Calculated properties

- K4PdPtAs2 in C2/m, #12: r2SCAN+rVV10 volume 26.9 A^3/atom
- InSbSe2 in R-3m, #166: LDA volume 25.2 A^3/atom
- PmMnO3 in Pnma, #62: r2SCAN+U volume 11.9 A^3/atom
- Cs2MgCdAs2 in P-4m2, #115: r2SCAN+rVV10 volume 30.5 A^3/atom
- Hf4O in R-3, #148: r2SCAN volume 18.2 A^3/atom
- skutterudite IrSb3: optB88-vdW volume 26.1 A^3/atom [measured: volume 24.76 Å³/atom (diffraction)]
- Zr5GaSn3 in P6_3/mcm, #193: r2SCAN volume 21.4 A^3/atom [measured: volume 21.21 Å³/atom (diffraction)]
- IrAsTe in Pmn2_1, #31: LDA volume 20.1 A^3/atom
- PbSn4SeTe4 in I4mm: PBEsol volume 30.7 A^3/atom
- V2FeGe in Ama2, #40: r2SCAN volume 12.7 A^3/atom
- RbBiF6 in R-3, #148: PBEsol volume 17.5 A^3/atom [measured: volume 16.93 Å³/atom (diffraction)]
- TiRuAl2 in F-43m, #216: MS2 volume 14.3 A^3/atom